Computed values

Calculations on Co3O4 in Fd-3m with DFT-LDA (remark: without LO-TO splitting) yield a top zone-centre optical mode of 658 cm⁻¹. When it is measured, the highest zone-centre phonon is 691 cm⁻¹ (normal cubic spinel, Raman).
Calculations on NaLi2N in I-4m2 with GGA-PBEsol yield a K0 of 33 GPa.